Simulation summary

* Te2Se (P63/mmc): r²SCAN+rVV10 stiffness matrix element C11 71.4 GPa, stiffness matrix element C12 41.1 GPa, stiffness matrix element C13 54.0 GPa, stiffness matrix element C33 115 GPa, stiffness matrix element C44 49.9 GPa
* Zr6CuGa2 (P-62m): r2SCAN density of states at the Fermi level 1.01 per eV per atom
* La5Cu2Ag5 (C2/m): r2SCAN 5d orbital population per La atom (occupied states) 2.3, occupied La 5d band center relative to the Fermi level -1.83 eV, 4f orbital population per La atom (occupied states) 0.1, occupied La 4f band center relative to the Fermi level -1.78 eV, 3d orbital population per Cu atom (occupied states) 9.7, occupied Cu 3d band center relative to the Fermi level -3.10 eV
* Ti2AgC (P63/mmc): r2SCAN interband ε_2 at 3 eV 9.4, interband ε_2 at 5 eV 9.8
* InTe (P-6m2): r²SCAN+rVV10 E_exf per unit area 14.6 meV/Å², energy per atom required to isolate a layer from the bulk 59 meV/atom, monolayer E_vac − E_VBM 5.70 eV
* Ba3WO6 (Fm-3m): r2SCAN electron band mass 0.71 m₀
* 6H-BaCrO3: HSE06 calculated energy gap for one spin direction 3.15 eV
* Sr2YNi2GaO7 (Ima2): r²SCAN+U m_e* (DOS) 1.1 m₀, effective density of states for electrons at T = 300 K 2.9e+19 cm^-3, CB1–CB2 separation within the CBM spin channel 0.00 eV, hole effective mass m_p* 1.1 m₀, m*_DOS,h 3.5 m₀, N_v at 300 K 1.7e+20 cm^-3
* C15 TaV2 (Fd-3m): r²SCAN+D3 single-crystal elastic constant C33 278 GPa, single-crystal elastic constant C44 28.0 GPa, single-crystal elastic constant C66 28.0 GPa
* VRhAu (Cmcm): r2SCAN DOS at E_F with SOC 0.60 per eV per atom
* Er2Os3Ga10 (P4/mbm), 189Os nuclear gamma resonance (NGR) spectrum: r2SCAN ⟨δ⟩ relative to a ¹⁸⁹Ir Mössbauer source 0.69 mm/s
* NaGaTeSe (Cc): r²SCAN+rVV10 volume 28.7 Å³/atom
* CB4Cl6O (R3m): r²SCAN+D3(BJ) formation energy from the elements -0.83 eV atom⁻¹
* KPt2Zn2 (I4/mmm): r2SCAN bulk elastic modulus 86 GPa
* Zr4Ni (P-1): r2SCAN interband ε_2 at 3 eV 16, interband ε_2 at 5 eV 8.1
* YScIn2N4 (R-3m): GW (G0W0@r²SCAN) calculated E_gap 2.87 eV
* Y(NO3)3(101) surface (P21/c), half a layer of O termination above half a layer of N2O4, YO, half a layer of O and NO, from the bulk band edges: HSE06 surface EA 4.02 eV
* LaY2As3 (Immm): r²SCAN+rVV10 unscreened plasma frequency 1.27 eV, RMS Fermi velocity 4.84 ×10⁵ m/s, bulk resistivity × electron mean free path 153 ×10⁻¹⁶ Ω m², ħω_p,min 1.25 eV, ω_p,max 1.28 eV, product of resistivity and electron mean free path along the most favourable axis 152 ×10⁻¹⁶ Ω m²
* Ga7BN8 (Cm), Ga on the N site, 4b position, fractional coordinates 0.08, 0.28, 0.53: r²SCAN with HSE06 band edges (remark: further charges may be stable) ZPL energy for hole capture by the +1 charge state 1.74 eV, relaxation energy for hole capture in charge state +1 0.78 eV, mean phonon energy E_ph for capture of a hole by the +1 charge state 51 meV, lower bound on the Huang–Rhys factor S for hole capture in charge state +1 15.2, classical hole capture barrier (q = +1) 0.30 eV, photoluminescence peak energy for radiative recombination of a valence-band hole with the defect in charge state +1 0.96 eV
* Ge/AlAs0.8125P0.125Sb0.0625 on Ge(110): HSE06+SOC band offset VBM(first layer) − VBM(second layer) 1.135 eV, calculated band gap of the first layer 0.716 eV, calculated band gap of the second layer 1.792 eV
* Rb2AuF4 (P4/mmm): r2SCAN distance to the convex hull 49 meV/atom, cohesion energy 3.37 eV atom⁻¹, crystallographic density D_x 4.87 g/cm^3, formation energy E_f calculated with spin–orbit coupling (SOC) -2.164 eV atom⁻¹
* B19 VPt, +1.5% axial strain in the [001] direction: LAK volume 14.5 Å³/atom [measured: unstrained VPt (P4/mmm): volume = 14.08 Å³/atom (diffraction)]
* cuprite Cu2O, N-for-O substitution paired with an O vacancy: r2SCAN binding energy E_b for N(O)[0] + V(O)[0] → (N(O)-V(O))[0] (positive means attraction) 0.01 eV, binding energy E_b for N(O)[-] + V(O)[0] → (N(O)-V(O))[-] (positive means attraction) 0.10 eV
* Zr4WZn3 (P4/mmm): r2SCAN unscreened plasma frequency 3.36 eV, RMS Fermi velocity 3.70 ×10⁵ m/s, bulk resistivity × electron mean free path 16.9 ×10⁻¹⁶ Ω m², ħω_p,min 2.37 eV, ω_p,max 3.75 eV, product of resistivity and electron mean free path along the most favourable axis 14.0 ×10⁻¹⁶ Ω m²
* BaAu2S2 (I41/amd), (103) surface, ending in half a plane of Au over S, from the bulk band edges: r²SCAN+rVV10 VBM depth below vacuum 4.92 eV
* TiTaRu2 (Cmmm), Hf-for-Ti substitution (site 2 of 2), 1 of 6 replaced: HSE06 (remark: doubtful: it includes the strain energy of another functional's geometry) substitution energy E_sub 0.27 eV
* Pt4Br7F9 (P2): HSE06 calculated E_g (direct) 1.92 eV, calculated E_g^SOC 1.74 eV
* half-Heusler MgCuSn(100) surface, half a layer of Cu termination above MgSn: r2SCAN workfunction 4.06 eV
* Na5Hf2F13 (C2/m), n-type conduction: HSE06+SOC maximum power factor divided by relaxation time at 600 K 8.5 ×10¹⁰ W/(m K² s), maximum power factor divided by relaxation time at 900 K 13 ×10¹⁰ W/(m K² s)
* BaBi2Ta2O9 (I4/mmm): PBEsol calculated direct band gap 2.436 eV
* Sc2InAl2N5 (R-3m), -3.6% biaxial strain in the (0001) plane: r2SCAN volume 9.8 Å³/atom
* KGd2CuS4 (Cmcm): r²SCAN and PBEsol position of the strongest infrared absorption band 188 1/cm, integrated molar absorption coefficient of the strongest IR band 1043 km/mol, ΣI_IR 3041 km/mol, ω_LO,max 328 1/cm